Computed values

With DFT (PBEsol), we obtain for ZrV2 (space group #139) (on the lattice of ZrTa2) an electronic DOS in a window of about ±0.2 eV centered on the Fermi energy of 1.400 states/eV per atom. Calculations on rock-salt sodium bromide (space group #225) with PBEsol+D3(BJ) yield a calculated minimum direct band gap of 4.239 eV. As measured, it has a band gap of 7.1 eV. With PBE+D3(BJ), we obtain for a neutral H interstitial defect in PtSSe (space group #156) (24-atom cell) (remark: doubtful) a total magnetic moment per cell of 0.204 μB and a largest atomic spin magnetic moment of 0.035 μB. Calculations on LiAlGe (space group #216) with DFT (PBEsol) yield an electronic DOS in a window of about ±0.2 eV centered on the Fermi energy of 0.031 states/eV per atom, a Hill-averaged shear modulus GH of 52.30 GPa, a modulus of elasticity (Hill average) of 121.6 GPa, an elastic constant C11 of 121.2 GPa, an elastic constant C12 of 29.57 GPa and an elastic constant C44 of 57.16 GPa. Calculations on ScAl3O6 (space group #164) with MACE-MPA-0 (machine-learned potential) yield a frequency of the lowest Γ-point optical mode (negative values denote imaginary frequencies) of 138.7 1/cm. With DFT (r2SCAN), we obtain for La5Sm3Mg2Cu2 (space group #216) a volumetric mass density of 5.96 g/cm3 and a DOS at EF of 1.04 per eV per atom. Calculations on Ba2MgWSe6 (space group #225) with DFT (LDA) yield a formation enthalpy of -1.13 eV per atom. With DFT (r2SCAN), we obtain for KBi2ScO6 (space group R3) a static dielectric constant ε0 of 26.2. With r2SCAN+D4, we obtain for RhPt2Bi3 (space group #156) a volumetric mass density of 13.23 g/cm3, an energy above the convex hull of competing phases of 210 meV/atom and a DOS at EF of 0.45 per eV per atom. With PBE0, we obtain for silver(I) bromide (space group #216) a calculated Eg of 2.61 eV. Measurements on AgBr (Fm-3m) find a band gap of 2.69 eV (4.2 K, optical absorption). With DFT (r2SCAN), we obtain for La2Pd3Si5 (space group Ibam) a calculated Eg of 0.00 eV. With DFT (r2SCAN), we obtain for GdSi3 (space group #221) an incompressibility of 82 GPa. Calculations on rhombohedral nickel trifluoride (space group #167) with DFT (PBE) yield a highest magnetic moment on any atom of 1.38 μB, a saturation magnetization of 0.26 T and an energy change from FM to the most stable non-FM ordering of 10 meV per magnetic atom. With a fit to the RPA's screening (on r2SCAN's bands), we obtain for Mg3ScO3N (space group #129) an inverse screening length of 1.40 Å⁻¹. Calculations on lithium fluoroborate (space group #121) with DFT (r2SCAN) yield a formation enthalpy of -3.15 eV per atom. When LiBF4 (P3121) is measured, the formation enthalpy is -1838.4 kJ/mol, or -3.1756 eV/atom (298 K). Calculations on Ca2Zn (space group #139) with DFT (r2SCAN) yield a volumetric mass density of 2.67 g/cm3, an energy above the convex hull of competing phases of 0 meV/atom, a cohesive energy of the solid of 2.06 eV per atom and a DOS at EF of 0.80 per eV per atom.